| Formula | Symmetry | Case | Functional | Remark | Result | measured |
|---|---|---|---|---|---|---|
| Zr3AlB4 | Pmmm | - | r²SCAN | - | first-neighbor distance r(B–B) 1.82 angstrom; dNN(Zr–B) 2.50 angstrom; dNN(Al–B) 2.51 angstrom | - |
| Cu2Au2SnPbO4 | C2 | - | r²SCAN | - | ΔEf -0.68 eV per atom | - |
| Sc4AuSbO | Cmcm | - | r²SCAN | - | average net Bader charge per Sc atom 1.55 e; average net Bader charge per Au atom -2.69 e; average net Bader charge per Sb atom -1.99 e; average net Bader charge per O atom -1.52 e | - |
| KMnCrF6 | P-31c | - | r2SCAN+U | - | principal component of the electric field gradient at the potassium site -1.27 ×10²¹ V/m²; EFG asymmetry parameter η at the K site 0.00; unsigned quadrupole coupling constant (QCC) of K 1.85 MHz; max. NQR freq. (K) 0.926 MHz; principal component of the electric field gradient at the manganese site 2.83 ×10²¹ V/m²; EFG asymmetry parameter η at the Mn site 0.00 | - |
| LiNbO3-type ZnTiO3 | R3c | Ir substituting for Ti, 1 in 8 | HSEsol | doubtful: differences from other cells or methods may come from unequal k-meshes, smearings or other settings | largest on-site spin moment 0.584 Bohr magnetons | - |
| Li2ScNpO6 | R3 | - | r2SCAN shifted to the HSE06 gap+SOC | - | calculated optical absorption onset relative to Eg 0.02 eV; energy at which direct absorption first reaches 10 per micrometre 3.91 eV; linear absorption coefficient (direct transitions, 589 nm) 0.00 per μm; maximum theoretical PV efficiency for a 0.5-micrometer-thick absorber (direct absorption only) 8.3 % | - |
| low-temperature monoclinic BaBiO3 | P21/c | - | HSE06+SOC | - | Seebeck coefficient along the most conductive principal axis at 600 K without doping -182 uV/K; Seebeck coefficient along the most conductive principal axis at 900 K without doping -128 uV/K; thermoelectric power of the undoped crystal along its second-best conducting axis at 600 K -7 uV/K; thermoelectric power of the undoped crystal along its second-best conducting axis at 900 K -30 uV/K; 600 K undoped thermopower along the axis of third-highest σ -312 uV/K; 900 K undoped thermopower along the axis of third-highest σ -190 uV/K | - |
| rhombohedral Al2O3(01-12) with a SrAg5(11-21) overlayer | - | - | r2SCAN+rVV10 | this method failed a lab check: work of separation | work of separation W_sep 1.07 J m-2 | - |
| K4SiGeSb4 | I222 | - | DFT-LDA | - | ΔEf -0.31 eV per atom | - |
| WRh6Sn | P4/mmm | - | r²SCAN | - | interband contribution to ε2 at 0.5 eV 51; interband contribution to ε2 at 0.75 eV 37; interband contribution to ε2 at 1 eV 51; interband contribution to ε2 at 1.25 eV 58; interband contribution to ε2 at 1.5 eV 54; interband contribution to ε2 at 2 eV 43 | - |
| rutile ZnF2 | P42/mnm | - | HSE06+D3 | - | C33 204 GPa; C44 38.5 GPa; C66 87.3 GPa | C33 = 192.2 GPa, C44 = 39.5 GPa, C66 = 80.7 GPa |
| BaZnGa2Si | Imm2 | (1 1 2)-oriented surface, Ga termination above BaZnGa | r²SCAN | - | work function Φ 3.51 eV | - |
| Hf3Fe8Zn | R3m | - | r2SCAN+DMFT at 600 K with a fixed double counting | - | sensitivity of the electrical resistivity to a factor-of-ten decrease in the assumed scattering rate 10 %; electronic contribution to the thermal conductivity of the paramagnetic phase at 600 K (DMFT) 12.6 W/m-K | - |
| CrRh4Pt | Pmmm | - | r²SCAN | - | d ln M/d ln V 1.66; modulus of hydrostatic compression 247 GPa | - |
| BaLaMnH6 | F-43m | - | r²SCAN | - | calculated electronic band gap 0.85 eV | - |
| ruthenium metal (Ru) | - | +1.5% axial strain in the [11-20] direction | OFR2 | - | average DOS within approximately ±0.2 eV of the Fermi level 0.810 states/eV per atom; mean Fermi velocity ⟨vF⟩ 6.445 10⁵ m/s; E_strain 4.530 meV atom⁻¹; axial stress under uniaxial loading (tensile positive) 7.428 GPa | - |